Mg2CdZnSe4 (Amm2); rMGGAC; calculated bandgap 2.9 eV
Pd5Sn2 (Ibam); DFT (r2SCAN); calculated bandgap 0.0 eV
ZrVB4 (P6/mmm), constrained to the TaVB4 lattice; hybrid DFT (HSE06); calculated bandgap 0.0 eV
Tl3MoCl7 (Cm); r²SCAN+U+rVV10; calculated bandgap 0.7 eV
Na2PbV2O7 (R32); hybrid DFT (HSE06); calculated bandgap 4.2 eV
CaSbO3 (R-3), +3% shear strain between [11-20] and [0001]; vdW-DF2; calculated bandgap 1.2 eV
La2Mn2O5 (Pbam), on the lattice of La2Cu2O5; hybrid DFT (HSE06); calculated bandgap 0.0 eV
BaAu2S2 (I41/amd); hybrid DFT (HSE06); calculated bandgap 2.6 eV [observed: optical gap 2.49 eV (at an unstated temperature)]